Simulation summary

## Sc₃Ag₂In₃ (No. 189)
DFT-r2SCAN results
E_above_hull: 37 meV atom⁻¹
energy of cohesion: 3.54 eV per atom
electronic density of states at the Fermi level N(EF): 0.56 per eV per atom
unrenormalized Sommerfeld coefficient γ0: 10.56 mJ/(mol K²)
mass per unit volume: 6.75 g/cm³

## V₆RhGa (No. 200)
DFT-r2SCAN results
E_above_hull: 15 meV atom⁻¹
energy of cohesion: 4.84 eV per atom
electronic density of states at the Fermi level N(EF): 0.99 per eV per atom
unrenormalized Sommerfeld coefficient γ0: 18.64 mJ/(mol K²)
mass per unit volume: 7.43 g/cm³

## Sr₂MnRh₃Sn₄ (No. 115)
DFT-r2SCAN results
E_above_hull: 107 meV atom⁻¹
energy of cohesion: 4.18 eV per atom
electronic density of states at the Fermi level N(EF): 0.66 per eV per atom
unrenormalized Sommerfeld coefficient γ0: 15.6 mJ/(mol K²)
mass per unit volume: 7.41 g/cm³
formation energy with SOC: -0.563 eV per atom

## HfIrPdAl (No. 216)
DFT-r2SCAN results
E_above_hull: 48 meV atom⁻¹
energy of cohesion: 6.24 eV per atom
electronic density of states at the Fermi level N(EF): 0.50 per eV per atom
unrenormalized Sommerfeld coefficient γ0: 4.68 mJ/(mol K²)
mass per unit volume: 13.13 g/cm³
formation energy with SOC: -0.938 eV per atom

## Ca₂AgGa₃Ge₄ (No. 115)
DFT-r2SCAN results
E_above_hull: 130 meV atom⁻¹
energy of cohesion: 3.38 eV per atom
electronic density of states at the Fermi level N(EF): 0.27 per eV per atom
unrenormalized Sommerfeld coefficient γ0: 6.3 mJ/(mol K²)
mass per unit volume: 5.50 g/cm³

## TiFeZn (No. 107)
DFT-r2SCAN results
E_above_hull: 125 meV atom⁻¹
energy of cohesion: 3.74 eV per atom
electronic density of states at the Fermi level N(EF): 0.68 per eV per atom
unrenormalized Sommerfeld coefficient γ0: 4.80 mJ/(mol K²)
mass per unit volume: 6.72 g/cm³

## tetragonal hafnium(IV) oxide (HfO2)
DFT-r2SCAN results
vibrational entropy S_vib at T = 50 K: 5.7 J/(mol K)
vibrational entropy S_vib at T = 100 K: 18.3 J/(mol K)
vibrational entropy S_vib at T = 200 K: 42.3 J/(mol K)
vibrational entropy S_vib at T = 298 K: 62.7 J/(mol K)
vibrational entropy S_vib at T = 600 K: 107.4 J/(mol K)
vibrational entropy S_vib at T = 1000 K: 143.7 J/(mol K)
experiment: HfO2 (monoclinic, P21/c): standard entropy 59.4 J/(mol K) (298 K)

## C15 ZrFe₂
PBEsol+DMFT results
electronic specific heat coefficient: 34.44 mJ/(mol K²)

## Ca₂SnBi₅ (No. 65)
r²SCAN+rVV10 results
E_above_hull: 70 meV atom⁻¹
energy of cohesion: 2.99 eV per atom
electronic density of states at the Fermi level N(EF): 0.51 per eV per atom
unrenormalized Sommerfeld coefficient γ0: 9.68 mJ/(mol K²)
mass per unit volume: 8.73 g/cm³
formation energy with SOC: -0.408 eV per atom

## Sc₆Ir₅Cu (No. 71)
DFT-r2SCAN results
E_above_hull: 0.0 meV atom⁻¹
energy of cohesion: 6.30 eV per atom
electronic density of states at the Fermi level N(EF): 0.39 per eV per atom
unrenormalized Sommerfeld coefficient γ0: 10.9 mJ/(mol K²)
mass per unit volume: 10.78 g/cm³
formation energy with SOC: -0.979 eV per atom

## H-phase Ti₂AlC
PBEsol+DMFT results
electronic specific heat coefficient: 3.308 mJ/(mol K²)
experiment: Sommerfeld coefficient 4.6 mJ/(mol K²) (MAX phase, low-temperature heat capacity)

## Si₂Te (No. 63)
r²SCAN+rVV10 results
vibrational entropy S_vib at T = 50 K: 14.1 J/(mol K)
vibrational entropy S_vib at T = 100 K: 33.3 J/(mol K)
vibrational entropy S_vib at T = 200 K: 64.8 J/(mol K)
vibrational entropy S_vib at T = 298 K: 88.8 J/(mol K)
vibrational entropy S_vib at T = 600 K: 136.8 J/(mol K)
vibrational entropy S_vib at T = 1000 K: 174.0 J/(mol K)

## molybdenum diarsenide (MoAs2) (No. 227)
PBEsol+DMFT results
electronic specific heat coefficient: 5.577 mJ/(mol K²)

## CaLa₃O₄Se₃ (No. 38)
DFT-r2SCAN results
E_above_hull: 43 meV atom⁻¹
energy of cohesion: 5.88 eV per atom
electronic density of states at the Fermi level N(EF): 0.13 per eV per atom
unrenormalized Sommerfeld coefficient γ0: 3.5 mJ/(mol K²)
mass per unit volume: 5.48 g/cm³

## copper manganese antimonide (MnCuSb) (No. 216)
DFT-r2SCAN results
E_above_hull: 28 meV atom⁻¹
energy of cohesion: 3.35 eV per atom
electronic density of states at the Fermi level N(EF): 0.09 per eV per atom
unrenormalized Sommerfeld coefficient γ0: 0.66 mJ/(mol K²)
mass per unit volume: 7.08 g/cm³
formation energy with SOC: -0.126 eV per atom
experiment: Sommerfeld coefficient 3 mJ/(mol K²) (at low temperatures, from the heat capacity, on a single crystal)

## NiIr₈ (No. 139)
DFT-r2SCAN results
E_above_hull: 33 meV atom⁻¹
energy of cohesion: 6.82 eV per atom
electronic density of states at the Fermi level N(EF): 1.06 per eV per atom
unrenormalized Sommerfeld coefficient γ0: 22.59 mJ/(mol K²)
mass per unit volume: 21.23 g/cm³
formation energy with SOC: 0.019 eV per atom

## Ba₄GeBi (No. 15)
DFT-r2SCAN results
E_above_hull: 70 meV atom⁻¹
energy of cohesion: 3.15 eV per atom
electronic density of states at the Fermi level N(EF): 0.45 per eV per atom
unrenormalized Sommerfeld coefficient γ0: 6.36 mJ/(mol K²)
mass per unit volume: 5.05 g/cm³
formation energy with SOC: -0.758 eV per atom

## ScPd (No. 221)
PET-OMAD-S (machine-learned potential) results
directionally averaged linear coefficient of thermal expansion (CTE) at 300 K: 14.80 10⁻⁶/K
Grüneisen parameter at 300 K: 2.202
Cp at 300 K: 49.18 J/(mol K)
entropy S at T = 298.15 K: 78.70 J/(mol K)

## cementite-type Cr₃C
DFT-r2SCAN results
vibrational entropy S_vib at T = 50 K: 1.6 J/(mol K)
vibrational entropy S_vib at T = 100 K: 13.6 J/(mol K)
vibrational entropy S_vib at T = 200 K: 47.2 J/(mol K)
vibrational entropy S_vib at T = 298 K: 76.4 J/(mol K)
vibrational entropy S_vib at T = 600 K: 138.4 J/(mol K)
vibrational entropy S_vib at T = 1000 K: 187.2 J/(mol K)

## TlGdTe₂ (No. 166)
r²SCAN+rVV10 results
vibrational entropy S_vib at T = 50 K: 48.0 J/(mol K)
vibrational entropy S_vib at T = 100 K: 102.0 J/(mol K)
vibrational entropy S_vib at T = 200 K: 166.4 J/(mol K)
vibrational entropy S_vib at T = 298 K: 205.6 J/(mol K)
vibrational entropy S_vib at T = 600 K: 274.8 J/(mol K)
vibrational entropy S_vib at T = 1000 K: 325.6 J/(mol K)

## Al₄TiO₈ (No. 12)
DFT-r2SCAN results
V(300 K): 10.27 Å³/atom
ρ(300 K): 3.53 g/cm³
B_static: 179 GPa
bulk modulus at 0 K: 175 GPa
bulk modulus at 300 K: 174 GPa
heat capacity at constant pressure (T = 300 K): 216 J/(mol K)

## HfZr2Ag, (110) film, about 9 Å thick, with Nb for the outermost Zr
PBEsol+DMFT results
electronic specific heat coefficient: 16.956 mJ/(mol K²)

## TaNiRhIr (No. 47)
DFT-r2SCAN results
E_above_hull: 17 meV atom⁻¹
energy of cohesion: 6.87 eV per atom
electronic density of states at the Fermi level N(EF): 0.36 per eV per atom
unrenormalized Sommerfeld coefficient γ0: 3.40 mJ/(mol K²)
mass per unit volume: 15.98 g/cm³
formation energy with SOC: -0.576 eV per atom

## AgMnInTe₃ (No. 8)
r²SCAN+rVV10 results
isochoric heat capacity CV at T = 50 K: 75.0 J/(mol K)
isochoric heat capacity CV at T = 100 K: 117.6 J/(mol K)
isochoric heat capacity CV at T = 200 K: 139.8 J/(mol K)
isochoric heat capacity CV at T = 298 K: 145.2 J/(mol K)
isochoric heat capacity CV at T = 600 K: 148.8 J/(mol K)
isochoric heat capacity CV at T = 1000 K: 149.4 J/(mol K)

## CrMnNi2 (I4/mmm)
DFT-r2SCAN results
E_above_hull: 20 meV atom⁻¹
energy of cohesion: 4.16 eV per atom
electronic density of states at the Fermi level N(EF): 0.71 per eV per atom
unrenormalized Sommerfeld coefficient γ0: 6.68 mJ/(mol K²)
mass per unit volume: 7.94 g/cm³

## Sc3NiZn2 (P4/mmm), (110) surface, 4.6 Å film
PBEsol+DMFT results
electronic specific heat coefficient: 19.560 mJ/(mol K²)

## CoPdCu₄Zn₆ (No. 139)
PBEsol+DMFT results
electronic specific heat coefficient: 10.99 mJ/(mol K²)

## ordered Mg₀.₇₅Hg₀.₂₅Te (No. 215)
r²SCAN+rVV10, harmonic, at constant volume results
harmonic heat capacity CV at 298 K (r2SCAN): 47.4 J/(mol K)

## karrooite (magnesium dititanate) (MgTi2O5)
DFT-r2SCAN results
V(300 K): 11.48 Å³/atom
ρ(300 K): 3.62 g/cm³
B_static: 176 GPa
bulk modulus at 0 K: 171 GPa
bulk modulus at 300 K: 169 GPa
heat capacity at constant pressure (T = 300 K): 148.0 J/(mol K)
experiment: volume 11.37 Å³/atom (diffraction), density 3.66 g/cm³ (theoretical full density), bulk modulus 158 GPa (karrooite, pseudobrookite type, disordered cations, isothermal, K' fixed at 4, high-pressure X-ray diffraction), heat capacity 147 J/(mol K) (298.15 K)

## Sr₄GeN₄ (No. 15)
DFT-r2SCAN results
isochoric heat capacity CV at T = 50 K: 45.9 J/(mol K)
isochoric heat capacity CV at T = 100 K: 104.4 J/(mol K)
isochoric heat capacity CV at T = 200 K: 163.8 J/(mol K)
isochoric heat capacity CV at T = 298 K: 189.9 J/(mol K)
isochoric heat capacity CV at T = 600 K: 214.2 J/(mol K)
isochoric heat capacity CV at T = 1000 K: 220.5 J/(mol K)

## HgPtO2 (R-3m)
DFT-r2SCAN results
E_above_hull: 124 meV atom⁻¹
energy of cohesion: 3.37 eV per atom
electronic density of states at the Fermi level N(EF): 0.35 per eV per atom
unrenormalized Sommerfeld coefficient γ0: 3.28 mJ/(mol K²)
mass per unit volume: 10.82 g/cm³
formation energy with SOC: -0.420 eV per atom

## amorphous Sb28Ge22Si20Te30
r²SCAN+rVV10 results
remark: a learned potential made the glass
vibrational entropy (300 K): 4.87 k_B per atom
zero-point energy: 28.4 meV atom⁻¹